Simulation summary

Task: estimate the HSE06 with spin-orbit coupling result for lead polonide (P6_3/mmc).
Answer: band gap by HSE06 with spin-orbit coupling 0.00 eV, inversion energy by HSE06 (negative if inverted) -1.06 eV and topological band gap by HSE06 0.00 eV

Task: estimate the GGA-PBEsol result for Y2AgGa (P4/mmm).
Answer: bulk modulus 73 GPa

Task: estimate the GGA-PBEsol result for Sr2PtZnN (P4/mmm).
Answer: elastic constant C33 261.4 GPa, elastic constant C44 28.86 GPa, Drude plasma energy (mean over directions) 5.154 eV, Drude plasma energy (in the basal plane) 4.122 eV, Drude plasma energy (along c) 6.762 eV and resistivity times mean free path, ρλ (mean over directions) 11.82 10⁻¹⁶ Ω m²

Task: estimate the r²SCAN+rVV10 result for C10H18O2 (P2_1).
Answer: formation energy -0.28 eV/atom

Q: What does r2SCAN meta-GGA give for Ti2MoGa (P4/mmm)?
A: The unscreened plasma energy of free electrons is 4.22 eV, the least unscreened plasma energy over polarisations is 3.55 eV, the sunlight absorbed by an opaque piece is 44 %, the daylight through a 10 nm film is 16 % and the mean interband ε2 from 800 to 2500 nm is 28.

Q: What does r2SCAN meta-GGA give for CuAl2-type iron distannide (temperature: 300 K) (remark: metallic, and in good metals electrons carry most of the heat; the lattice part leaves out scattering by electrons, so may be too high)?
A: The electronic thermal conductivity by Wiedemann Franz at 300 K (PBEsol) is 21 W/(m K), the lattice thermal conductivity (a) is 4.7 W/(m K), the lattice thermal conductivity (b) is 4.7 W/(m K) and the lattice thermal conductivity (c) is 6.2 W/(m K).

Q: What does r2SCAN meta-GGA give for Rb4B6Sb11 (F23) (temperature: 300)?
A: The share of the heat-carrying phonons' scattering that is by four-phonon collisions at 300 K by the Boltzmann equation in r2SCAN is 5.0 % and the free path beyond which half of the heat is carried at 300 K by the Boltzmann equation in r2SCAN is 25.8 nm.

Task: estimate the r2SCAN meta-GGA result for Sc3Ru4Al (Pmmm).
Answer: permittivity at 633 nm (ε1) -0.86 and permittivity at 633 nm (ε2) 6.8

Q: What does r2SCAN meta-GGA give for Sr2NiPt3Ge4 (P-4m2)?
A: The colour CIELAB (L*) is 80, the colour CIELAB (a*) is 4, the colour CIELAB (b*) is 8 and the colour CIELAB (C*) is 9.

Task: estimate the r²SCAN + spin-orbit coupling result for VCoIr2 (P4/mmm).
Answer: magnetic anisotropy constant 5.46 MJ/m³ and magnetic anisotropy energy 1.8 meV per magnetic atom

Task: estimate the rSCAN result for NbW6Al (P4/mmm).
Answer: calculated band gap 0.00 eV

Q: What does HSE06 hybrid DFT give for SrBi2S4 (Pnma)?
A: The calculated least direct gap is 2.18 eV, the calculated band gap with spin-orbit coupling is 1.35 eV and the calculated least direct gap with spin-orbit coupling is 1.35 eV.

Q: What does HSE06 hybrid DFT give for FrKNaP (P-3m1) (remark: doubtful: two programs disagree under PBEsol)?
A: The lattice constant c is 13.86 Å.

Q: What does r²SCAN with HSE06 band edges give for CdSe(0001) covered by ZrB12 (remark: this method failed its lab check)?
A: The electron barrier is -0.34 eV and the hole barrier is 1.75 eV.

Task: estimate the GGA-PBEsol result for zinc-blende gallium(III) nitride (F-43m) (12 GPa) (remark: without LO-TO splitting).
Answer: highest zone-center phonon frequency 580 cm-1
Experimentally, GaN (F-43m) at ambient pressure has a highest zone-centre phonon of 552 cm⁻¹.

Q: What does r2SCAN meta-GGA give for the Cu3AsSe3S (001) surface (Cm) (terminated by a half layer of Se, with 2 Cu beneath)?
A: The work function is 5.08 eV.

Task: estimate the r2SCAN meta-GGA result for KNaReH9 (Pnma) (temperature: 300 K).
Answer: lattice thermal conductivity 2.1 W/(m K), isotopically pure lattice thermal conductivity 2.1 W/(m K), lattice thermal conductivity in 100 nm grains 1.7 W/(m K), lattice thermal diffusivity 1.2 mm²/s, isochoric heat capacity 1.78 MJ/(m³ K) and heat capacity weighted anharmonic linewidth percent of frequency 7.8

Q: What does r2SCAN meta-GGA give for Zr6RuSe2 (P-62m)?
A: The field gradient Vzz (Ru) is 16.3 ×10²¹ V/m², the field gradient's asymmetry (Ru) is 0.00, the quadrupole coupling size (Ru) is 182 MHz, the highest NQR line (Ru) is 54.5 MHz, the field gradient Vzz (Se) is -6.15 ×10²¹ V/m² and the field gradient's asymmetry (Se) is 0.00.

Task: estimate the r²SCAN+rVV10 result for niobium triselenide (P2_1/m).
Answer: volume 21.8 Å³/atom
Experimentally, NbSe3 (P21/m) has a volume of 21.24 Å³/atom (diffraction).

Q: What does r²SCAN+U shifted to the HSE06 gap give for NiTeO4 (P21/c)?
A: The calculated onset above band gap is 0.60 eV, the onset of direct absorption at 10 per μm is 3.90 eV, the direct absorption at 589 nm is 0.00 per μm and the efficiency of an ideal solar cell 0.5 μm thick by direct absorption is 2.8 %.

Q: What does r2SCAN meta-GGA give for Fe3RuIr4 (Pmma)?
A: The field gradient Vzz (Ru) is 2.50 ×10²¹ V/m², the field gradient's asymmetry (Ru) is 0.68, the quadrupole coupling size (Ru) is 27.8 MHz and the highest NQR line (Ru) is 7.77 MHz.

Task: estimate the r2SCAN meta-GGA result for Zr4NiCuP2 (Pm).
Answer: field gradient Vzz (Ni) 1.78 ×10²¹ V/m², field gradient's asymmetry (Ni) 0.86, quadrupole coupling size (Ni) 6.97 MHz, highest NQR line (Ni) 3.89 MHz, field gradient Vzz (Cu) 2.84 ×10²¹ V/m² and field gradient's asymmetry (Cu) 0.51

Q: What does r²SCAN+rVV10 with HSE06 band edges give for F on Te's site in TlAgTe (Pnma) (in the growth that favours it most)?
A: The formation energy with Fermi level at valence band top (charge +1) is 1.25 eV, the formation energy with Fermi level at valence band top (charge 0) is 2.11 eV and the formation energy with Fermi level at valence band top (charge -1) is 2.27 eV.

Task: estimate the r2SCAN meta-GGA result for Zr3SiO8 (I-42m) (remark: without LO-TO splitting).
Answer: highest zone-center phonon frequency 847 cm-1

Q: What does GLLB-SC give for a sheet of InSe?
A: The mean electron effective mass is 0.20 m_e.

Task: estimate the HSE06 hybrid DFT result for Au3TaSe4 (P-43m).
Answer: formation energy -0.42 eV/atom

Task: estimate the r2SCAN meta-GGA result for Ta4NbIr5 (P4/mmm).
Answer: states at Fermi level with spin-orbit coupling 0.72 per eV per atom and cohesive energy with spin-orbit coupling 7.48 eV/atom

Q: What does r2SCAN meta-GGA give for L12 MnPt3 (Pm-3m)?
A: The calculated band gap is 0.00 eV.

Task: estimate the r²SCAN+rVV10 result for C15H20N2O3 (Cc).
Answer: volume 8.5 Å³/atom

Task: estimate the r²SCAN+rVV10 result for Sc3ZrSb4 (Cmmm).
Answer: calculated band gap 0.00 eV

Q: What does r²SCAN+rVV10 give for BaLaAgTe3 (Cmcm)?
A: The highest phonon frequency is 163 cm-1 and the highest longitudinal phonon frequency at gamma is 163 cm-1.

Q: What does r2SCAN meta-GGA give for RaPbF6 (R-3)?
A: The mean Bader basin volume (Ra) is 26.8 Å³, the mean Bader basin volume (Pb) is 12.9 Å³ and the mean Bader basin volume (F) is 14.6 Å³.